Calculated properties

When WSi2N4 (space group R3m, #160) is calculated with r2SCAN, the V/N is 11 A^3/atom.
We ran r2SCAN on CaCoCuGe2 (space group I-4m2) and found that its V/N is 17 A^3/atom.
When MgCdS2 (space group P3m1) (-3% uniaxial strain along [1-100]) is calculated with r2SCAN, the V/N is 24 A^3/atom.
When Sr2Pd3Au (space group R-3m, #166) is calculated with r2SCAN, the V/N is 21 A^3/atom.
When ZnIn2SnCl6 (space group P1) is calculated with r2SCAN+rVV10, the V/N is 28 A^3/atom.
When CdHg2Zn2S5 (space group R3m, #160) is calculated with Stillinger-Weber (force field), the V/N is 23 A^3/atom.
When C9H9NO2 (space group P-1, #2) is calculated with HSE06+D3, the V/N is 9 A^3/atom. Measurements on C9H9NO2 (P-1) find a volume of 9.22 Å³/atom (150 K, diffraction).
We ran HSE06+D3(BJ) on Ti2Sn3S7Se3 (space group P3m1, #156) (+1.5% uniaxial strain parallel to [11-20]) and found that its V/N is 21 A^3/atom.